crystal & space group & case & experiment & theory & average volume per atom [Å³ per atom] \\
\hline
monoclinic CuGe2As3 & #9 & - & - & HISS & 21.6 \\
orthorhombic PbGe2 & #44 & - & - & MACE-MPA-0 (machine-learned potential) & 29.0 \\
MgCuP & F-43m & - & - & r2SCAN & 16.2 \\
La3YLu2O9 & P3m1 & +1% uniaxial strain along [0001] & - & PBEsol & 14.4 \\
orthorhombic Cd3TeSe2 & #43 & - & - & r2SCAN+rVV10 & 30.3 \\
Nowotny–Juza LiZnN & - & - & volume = 9.67 Å³/atom (diffraction) & LDA & 9.2 \\
orthorhombic CsWSbO6 & #46 & - & - & r2SCAN & 15.3 \\
rhombohedral Cd6Zn & #148 & - & - & SevenNet-l3i5 (machine-learned potential) & 22.1 \\
tetragonal OsInGa2 & #113 & - & - & r2SCAN+rVV10 & 19.3 \\
trigonal YCu3AsP & #164 & 2 + 2 superlattice & - & SCAN+rVV10 & 15.1 \\
monoclinic In2GaAl2P3Sb2 & #8 & - & - & MACE-MPA-0 (machine-learned potential) & 26.0 \\
BaNiCo3O8 & R-3m & - & - & r2SCAN & 13.0 \\
orthorhombic WPt2 & #63 & - & - & r2SCAN & 15.2 \\
tetragonal Li2HfTiIr2Sn2 & #115 & - & - & r2SCAN & 16.0 \\
rhombohedral Be2Zn5S7 & #160 & +2% biaxial strain in the (0001) plane & - & PBEsol+D4 & 18.0 \\
monoclinic Sr2ZnSiS5 & #4 & - & - & r2SCAN & 23.5 \\
trigonal Sc4TiMnPt6 & #164 & - & - & PET-OMat-S (machine-learned potential) & 17.1 \\
orthorhombic AgBiF4 & #31 & - & - & PET-MAD-S 1.6 (machine-learned potential) & 14.2 \\
orthorhombic Bi2Hf46O94(O2) & #44 & - & - & r2SCAN & 11.3 \\
monoclinic Li3AgH4Se4 & #3 & - & - & PBEsol & 17.8 \\
hexagonal LaSc2Cu6 & #191 & - & - & r2SCAN & 17.1 \\
cubic Cu3Co & #221 & - & - & PET-OMat-S (machine-learned potential) & 11.6 \\
triclinic Be2VN3 & #1 & - & - & r2SCAN & 8.7 \\
monoclinic Mg3Pd2Pt2 & #12 & - & - & r2SCAN & 15.6 \\
tetragonal BaCu2O2 & #141 & - & volume = 16.48 Å³/atom (diffraction) & r2SCAN & 16.5 \\
cubic Al3Ge & #225 & - & - & HSE06 & 17.4 \\
monoclinic W2TiS5Te & #8 & -1% biaxial strain in the (001) plane & - & r2SCAN+D3(BJ) & 19.6 \\
orthorhombic Y2Al3Sn & #25 & - & - & r2SCAN & 23.0 \\
orthorhombic MgTi2N3 & #62 & - & - & r2SCAN & 9.5 \\
monoclinic Zn2Ta2NF11 & #5 & - & - & HSE06 & 15.7 \\
orthorhombic GaAl2P2N & #44 & - & - & PBEsol & 16.7 \\
monoclinic KBaGd2ONI4 & #12 & - & - & r2SCAN+rVV10 & 32.3 \\